HfZrCGe (P-6m2) by TM -> cell volume per atom 15.9 Å3/atom
Al₅As₃S₃ (Cm, monoclinic) by HSEsol -> cell volume per atom 22.0 Å3/atom
Ba4La2AlInO2 (I4/mmm) by MACE-MPA-0 (machine-learned potential) -> cell volume per atom 30.3 Å3/atom
SrCaSb₄ (P1̄, triclinic), -0.5% isotropic strain within the (001) plane by HISS -> cell volume per atom 30.8 Å3/atom
Ti3MoC3N (R3m) by r²SCAN -> cell volume per atom 10.0 Å3/atom
Rb₃CrS₃ (P1̄, triclinic) by r2SCAN+rVV10 -> cell volume per atom 29.8 Å3/atom
Tl₃PaS₄ (Cmmm, orthorhombic) by r2SCAN+rVV10 -> cell volume per atom 28.2 Å3/atom
Dy₂InGe₂ (P4/mbm, tetragonal) by r²SCAN -> cell volume per atom 22.5 Å3/atom; vs experiment: volume 22.20 Å³/atom (120 K, diffraction)